DFT results

Q: What does r2SCAN+rVV10 give for titanium tin oxide (Ti2SnO6) (P2/c, No. 13)?
A: The atomic volume is 10.7 Å^3/atom.

Task: estimate the MACE-MPA-0 (machine-learned potential) result for GaBP2 (R3m, No. 160) (+1% (10-10) biaxial strain).
Answer: atomic volume 16.0 Å^3/atom

Task: estimate the r²SCAN result for platinum telluride (Pt3Te2) (R32, No. 155).
Answer: atomic volume 21.3 Å^3/atom

Q: What does r²SCAN give for LiMg4CoF12 (P21/m)?
A: The atomic volume is 10.5 Å^3/atom.

Task: estimate the r2SCAN+U result for copper magnesium vanadium oxide (CuMgV2O6) (P2_1/c, No. 14).
Answer: atomic volume 11.0 Å^3/atom

Task: estimate the PET-MAD-S 1.6 (machine-learned potential) result for WRuIr2O8 (Cmm2) (+2% uniaxial strain along [100]).
Answer: atomic volume 11.0 Å^3/atom

As measured, RbAgUS3 (Cmcm) has a volume of 25.76 Å³/atom (153 K, diffraction).
Q: What does r2SCAN+rVV10 give for RbAgUS3 (Cmcm)?
A: The atomic volume is 25.7 Å^3/atom.

Q: What does r²SCAN give for cesium gadolinium sulfide (CsGdS4) (P4/nbm, No. 125)?
A: The atomic volume is 26.1 Å^3/atom.

Q: What does r2SCAN+D3(BJ) give for CsBrF2 (R-3m) (-1.5% biaxial strain in the (0001) plane)?
A: The atomic volume is 22.5 Å^3/atom.

Q: What does SOGGA give for NiSeTe (P2_13, No. 198) (external pressure of 7.5 GPa)?
A: The atomic volume is 17.3 Å^3/atom.

Q: What does r2SCAN+rVV10 give for In2NbBr4Cl2 (C2/m, No. 12)?
A: The atomic volume is 29.1 Å^3/atom.

Task: estimate the r2SCAN+rVV10 result for SrIn2Bi2 intermetallic (Cmcm, No. 63).
Answer: atomic volume 30.9 Å^3/atom